First-principles data

When L12 Pt3Cr (space group Pm-3m) (+1.5% biaxial strain in the (001) plane, other dimensions held) is calculated with BEEF-vdW, the density of states within about 0.2 eV of the Fermi level is 1.444 states/eV per atom, the spin polarisation near the Fermi level is 53.22 %, the largest spin moment on one atom is 3.003 μB, the energy relative to the unstrained cell is 8.159 meV/atom and the mean in-plane stress, positive in tension is 5.560 GPa. When unstrained Pt3Cr (Pm-3m) is measured, the ordered moment is 2.88 μB (for Cr, polarized neutron diffraction).
We ran DFT-r2SCAN on YBiO2S (space group P3m1) and found that its electron Frohlich coupling is 1.50, its electron polaron binding is 78 meV, its electron polaron mass is 0.78 m_e, its hole Frohlich coupling is 1.77, its hole polaron binding is 91 meV and its hole polaron mass is 1.1 m_e.